DFT results

Task: estimate the DFT-PBE result for cubic perovskite SrTiO₃.
Answer: cell volume per atom 12.3 Å3/atom
When it is measured, the volume is 11.91 Å³/atom (diffraction).

Q: What does DFT-r2SCAN give for K₂NbO₃(OH) [Pm]?
A: The mass density is 3.64 g cm⁻³, the formation energy ΔEcp relative to the most competing phases is 6 meV atom⁻¹ and the energy of cohesion is 5.00 eV per atom.

Task: estimate the r2SCAN+U result for Sr₄Ni₃O₉ [Imm2].
Answer: cell volume per atom 12.6 Å3/atom

Q: What does r2SCAN+rVV10 give for RbCuSb₂Te₄ [Cmcm]?
A: The bulk modulus B0 is 34 GPa.

Q: What does PBE0 give for RbBiF₆ [R3̄]?
A: The theoretical direct band gap is 6.36 eV, the theoretical band-gap energy (incl. SOC) is 6.40 eV, the mass density is 4.61 g cm⁻³ and the formation energy ΔEcp relative to the most competing phases is -92 meV atom⁻¹.

Q: What does r2SCAN+rVV10 give for LaB₂C₂ [P4/mbm]?
A: The net spin moment is 0.00 μB per atom.

Q: What does r2SCANh give for Sr₂LaSbO₆ [R3̄]?
A: The theoretical direct band gap is 5.83 eV, the theoretical band-gap energy (incl. SOC) is 5.54 eV, the mass density is 5.84 g cm⁻³ and the formation energy ΔEcp relative to the most competing phases is 12 meV atom⁻¹.
Experiment gives Sr2LaSbO6 (cubic, Fm-3m) a density of 5.91 g/cm³.

Task: estimate the rigid-ion Morse (force field) result for ZrGeO₄ [P4̄m2] (remark: without LO-TO splitting).
Answer: highest phonon wavenumber at q = 0 (without LO–TO splitting) 1000 cm-1
Experiment gives ZrGeO4 (I41/a) a highest zone-centre phonon of 802 cm⁻¹ (powder, Raman spectroscopy).

Task: estimate the r2SCAN+rVV10, averaged at 300 K result for SrPtBr₆ [R3̄m].
Answer: average hole effective mass 1.99 m_e

Task: estimate the DFT-r2SCAN result for zinc blende Ge₀.₅Si₀.₅ [F4̄3m].
Answer: thermal pressure coefficient at 300 K (r2SCAN) 1.13 MPa/K

Q: What does DFT-PBEsol give for cubic BAs?
A: The length of lattice vector a is 4.781 Å, the mass density is 5.212 g cm⁻³, the nearest-neighbor distance averaged over all atoms is 2.070 Å and the mean interatomic distance between arsenic and its 4 nearest neighbouring atoms is 2.070 Å.
Measurements on it find a = 4.777 Å and a density of 5.22 g/cm³.

Q: What does HSE06@PBE give for the wurtzite GaP(112̄0) surface [P6₃mc] (7.7 Å thick)?
A: The surface ionisation energy is 5.97 eV.
Experimentally, GaP (F-43m) has a surface ionisation energy of 5.86 eV.

Task: estimate the DFT-PBE result for EuBeO2 [Cmce].
Answer: mass density 6.90 g cm⁻³, formation energy ΔEcp relative to the most competing phases 87 meV atom⁻¹ and energy of cohesion 5.65 eV per atom

Q: What does DFT-r2SCAN give for Zr₅MnSb₃ [P6̄2m]?
A: The cell volume per atom is 21.2 Å3/atom.

Q: What does DFT-r2SCAN give for Mg₆AuGa₂ [P6̄2m]?
A: The theoretical band gap is 0.00 eV.

Q: What does DFT-r2SCAN give for Ba₂N [R3̄m]?
A: The basal-plane ρλ is 26.66 10⁻¹⁶ Ω m² and the ρλ figure of merit for c-axis transport is 206.3 10⁻¹⁶ Ω m².

Q: What does DFT-r2SCAN give for Ca₂GaGeN [P2₁/m]?
A: The static relative permittivity is 21.9.

Task: estimate the DFT-r2SCAN result for Na₆MnN₃ [P6₃/mcm].
Answer: mass density 1.85 g cm⁻³, formation energy ΔEcp relative to the most competing phases 82 meV atom⁻¹, energy of cohesion 2.56 eV per atom and density of states at the Fermi level 0.03 per eV per atom

Task: estimate the r2SCAN+D4 result for an ultrathin sheet of Bi2Te3-type In₂Te₃ [R3̄m] (layer count 3).
Answer: energy of cleavage 0.28 J/m^2

Task: estimate the DFT-PBE result for Au2TiIn [Fm-3m].
Answer: modulus of elasticity in shear 19 GPa and Young modulus 55 GPa

Task: estimate the the Bethe-Salpeter equation (on r2SCAN's bands) result for Ba₃AgS₃Cl [R3m].
Answer: Eb^BSE (lowest singlet exciton) 0.362 eV and E(first bright exciton) − E(S1) 0.000 meV

Q: What does r2SCAN+rVV10 give for Na₃AlBi₂ [Ibam]?
A: The theoretical direct band gap is 0.71 eV.

Task: estimate the DFT-PBEsol result for Pd₁₀Pt₁₂Cu₅ [F4̄3m] (wavelength: 633, thickness: 10).
Answer: minimum plasma frequency over polarization directions 4.76 eV, second-highest principal plasma energy divided by the highest 1, reflectance (633 nm) 74 %, −Re(ε)/Im(ε) at a wavelength of 633 nm 0.87, L* value 88 and a* (+ red, − green) 0.00

Task: estimate the DFT-r2SCAN result for NaB₂ [P6/mmm].
Answer: E_f 0.26 eV per atom